First-principles data

At the SCAN level, α-GeTe in R3m (at 0.5 GPa) shows a volume of 26.3 Å^3/atom. As measured, GeTe (Fm-3m) at ambient pressure has a volume of 27.27 Å³/atom (diffraction).
At the PBEsol level, indium(III) sulfide (In$_{2}$S$_{3}$) in R$\bar{3}$c, no. 167 shows a volume of 22.0 Å^3/atom. Measurements on it find a volume of 21.83 Å³/atom (diffraction).
According to PBE, Mg$_{2}$NbNi$_{3}$Sb$_{3}$ in I$\bar{4}$m2, no. 119 has a volume of 18.6 Å^3/atom.
According to r2SCAN, Tm$_{6}$FeBi$_{2}$ in P$\bar{6}$2m, no. 189 has a volume of 26.6 Å^3/atom.
According to r2SCAN, LaRu$_{2}$As$_{2}$ in I4/mmm, no. 139 has a volume of 19.1 Å^3/atom.
At the r2SCAN level, vanadium dioxyfluoride (VO$_{2}$F) in Cc, no. 9 shows a volume of 12.2 Å^3/atom.
According to r2SCAN+rVV10, LuAlC in Cmcm, no. 63 has a volume of 15.2 Å^3/atom.
According to PBEsol, Ga$_{2}$InP$_{3}$ in P3m1, no. 156 has a volume of 21.8 Å^3/atom.
At the r2SCAN level, B2 TiRu in Pm-3m shows a volume of 14.4 Å^3/atom. Measurements on it find a volume of 14.47 Å³/atom (diffraction).
According to r2SCAN, Cu$_{2}$BeRe$_{4}$O$_{16}$ in I4$_{1}$22, no. 98 has a volume of 39.7 Å^3/atom.
At the r2SCAN level, SiB2O5 in C2 shows a volume of 14.2 Å^3/atom.
According to HSE06, cadmium orthogermanate (Cd$_{2}$GeO$_{4}$) in I4/mmm, no. 139 has a volume of 11.4 Å^3/atom. Experiment gives Cd2GeO4 (Pnma) a volume of 13.54 Å³/atom (diffraction).
According to PBEsol, GaAlN$_{2}$ in P4/mmm, no. 123 (uniaxial [110] strain of +1.5%) has a volume of 8.9 Å^3/atom.
According to LDA, InGaAl2P4 in P3m1 has a volume of 21.1 Å^3/atom.
According to HSE06, BeIn$_{2}$S$_{4}$ in I$\bar{4}$2m, no. 121 has a volume of 22.8 Å^3/atom.
At the r2SCAN+rVV10 level, tetragonal LiYO$_{2}$ shows a volume of 12.6 Å^3/atom. Measurements on LiYO2 (P21/c) find a volume of 12.87 Å³/atom (diffraction).